Computed values

Within a hybrid's calculation of manganese's light (HSE06 ΔSCF on r²SCAN+U's structure, scaled to measurement), monoclinic Mg7Al22O40 (Cm, monoclinic) is found to have an energy of Mn²⁺'s emission of 2.334 eV.
Within a hybrid's calculation of manganese's light (HSE06 ΔSCF on r²SCAN+U's structure, scaled to measurement), MgGeTeO6 (R3) is found to have an energy of Mn²⁺'s emission of 2.072 eV.
Within a hybrid's calculation of manganese's light (HSE06 ΔSCF on r²SCAN+U's structure, scaled to measurement), orthorhombic BaMgF4 (Cmc21, orthorhombic) is found to have an energy of Mn²⁺'s emission of 2.114 eV.
alpha-ZnP2O6 (C2/c) was studied in a hybrid's calculation of manganese's light (HSE06 ΔSCF on r²SCAN+U's structure, scaled to measurement), where its energy of Mn²⁺'s emission equals 1.991 eV.
PbSb2O6-type CaSb2O6 (P-31m, trigonal) was studied in a hybrid's calculation of manganese's light (HSE06 ΔSCF on r²SCAN+U's structure, scaled to measurement), where its energy of Mn²⁺'s emission equals 2.474 eV.
Within a hybrid's calculation of manganese's light (HSE06 ΔSCF on r²SCAN+U's structure, scaled to measurement), rhombohedral Mg3HgB6O13 (R3m, rhombohedral) is found to have an energy of Mn²⁺'s emission of 2.33 eV.
tetragonal CaCu2O2 (I41/amd, tetragonal) was studied in a hybrid's calculation of manganese's light (HSE06 ΔSCF on r²SCAN+U's structure, scaled to measurement), where its energy of Mn²⁺'s emission equals 1.547 eV.
orthorhombic MgCdSe2 (Pna21, orthorhombic) was studied in a hybrid's calculation of manganese's light (HSE06 ΔSCF on r²SCAN+U's structure, scaled to measurement), where its energy of Mn²⁺'s emission equals 2.188 eV.